CoFeO2(OH)2 in P21/c by r2SCAN+rVV10 -> V/N 7.4 A^3/atom
Cu3Ge3Si5As9 in P2 by r2SCAN -> V/N 21.1 A^3/atom
Na4Al3Ti3O12Cl in P-43n by r2SCAN -> V/N 16.9 A^3/atom
antifluorite K2S by PET-OMAD-S (machine-learned potential) -> V/N 32.9 A^3/atom; vs observed: volume = 33.65 Å³/atom (diffraction)